Calculated properties

the study of doping limits (r2SCAN+rVV10, against HSE06's band edges) predicts that Ca3Be4Zn2As6 (P-3m1) has a p-type pinning level E_pin − E_VBM of -1.23 eV and a depth of the n-type pinning level below the bottom of the conduction band of 0.14 eV.

DFT-r2SCAN predicts that the rubidium lithium bromide RbLiBr₂ (Cmc2₁, no. 36) has a volume of 31.7 A^3/atom. Experiment gives RbLiBr2 (Cmcm) a volume of 31.56 Å³/atom (diffraction).

r2SCAN+D4 gives ThNbSe₂Br₆ (C2/m, no. 12) a magnetic moment of 0.00 Bohr magnetons per atom.

DFT-PBE gives the cesium mercury sulfide Cs₂Hg₃S₄ (Ibam, no. 72) a calculated electronic band gap of 1.75 eV. In experiments on it, the band gap is 2.81 eV (direct).